Co₃FeSi₂ (space group Cm, no. 8), ordered, space group Cm, 53% unlike pairs | HSE06 | theoretical energy gap: 0.00 eV
magnesium cyanamide (MgCN₂) (space group I4̄2d, no. 122), (1 1 0)-oriented surface, 12.6 Å thick layer | PBEsol (remark: doubtful: the cells may differ in a second way, such as a distortion that only some of them made, so their differences needn't come from the stated change) | theoretical energy gap: 4.09 eV
Y₆Ge₂Se₃S (space group C2/m, no. 12) | HSE06 | theoretical energy gap: 0.00 eV
zirconium disulfide (ZrS₂) (space group R3̄m, no. 166), +3% biaxial strain in (0001), no Poisson relaxation | LDA | theoretical energy gap: 0.83 eV [measured: unstrained ZrS2 (P-3m1): band gap 1.7 eV]
C6H4Cl2MnN2 (space group P21/c) | HSE06 | theoretical energy gap: 3.42 eV
BaCrO4 (space group P21/c) | HSE06 | theoretical energy gap: 4.37 eV [measured: BaCrO4 (Pnma): band gap 2.63 eV]
FeVSb (space group P6₃/mmc, no. 194), +3% strain along [11̄00], no Poisson relaxation | HISS | theoretical energy gap: 0.00 eV
Ga₂Pt₂Ti₃ (space group C2/m, no. 12) | r2SCAN | theoretical energy gap: 0.00 eV
Sn₈S₅SeTe₂ (space group P2/m, no. 10) | HSE06 | theoretical energy gap: 0.00 eV
NpSrNa₂Te₄ (space group P2/m, no. 10) | r2SCAN+rVV10 | theoretical energy gap: 0.36 eV
La4SbPSe2 (space group P2/m) | r2SCAN+rVV10 | theoretical energy gap: 0.00 eV
Tl5GaS4 (space group Pmmn) | r2SCAN+rVV10 | theoretical energy gap: 1.12 eV
Ba₂₄Cr₇O₄₈S (space group Cm, no. 8) | HSE06 | theoretical energy gap: 1.86 eV
PdOsZr₂Sb₂ (space group I4̄2d, no. 122) | HSE06 | theoretical energy gap: 1.29 eV
Hf₃Li₄S₈ (space group R3̄m, no. 166) | HSE06 | theoretical energy gap: 2.18 eV
NiPdPtFe (space group Pmm2, no. 25), ε_biax = -3.6% in the (100) plane | PBEsol | theoretical energy gap: 0.00 eV
TiNbCo2Cu2 (space group P-3m1) | PBEsol | theoretical energy gap: 0.00 eV
tetragonal perovskite SnTiO3 (space group P4mm) | HSE06 | theoretical energy gap: 2.23 eV [measured: SnTiO3 (R-3): band gap 1.82 eV (powder, diffuse reflectance)]
magnesium manganite (MgMn₂O₄) (space group P2₁, no. 4) | r2SCAN+U | theoretical energy gap: 1.37 eV
ScMgB₄ (space group Pmma, no. 51), periodic 2/2 multilayer | r2SCAN | theoretical energy gap: 0.00 eV
Ga₂InLa₈ (space group Immm, no. 71) | r2SCAN | theoretical energy gap: 0.00 eV
ZrCe₂Sr₃As₆ (space group C2/m, no. 12) | HSE06 | theoretical energy gap: 0.65 eV
MnFe3Co8Ga4 (space group R-3m) | r2SCAN | theoretical energy gap: 0.00 eV
NiCu₂Ru₅ (space group R3̄m, no. 166) | PBEsol+DMFT | theoretical energy gap: 0.00 eV